First-principles data

TaPt (space group P4/mmm) by PBEsol -> elastic Debye temperature 340.9 K
rhombohedral InS (space group R-3m), sheared by +4.5% between the [11-20] and [0001] axes by HSE06+D3 (remark: without LO-TO splitting) -> highest zone-center phonon frequency 299 cm⁻¹ [measured: unstrained InS (Pnnm): highest zone-centre phonon 317.6 cm⁻¹ (single crystal, 300 K, Raman scattering)]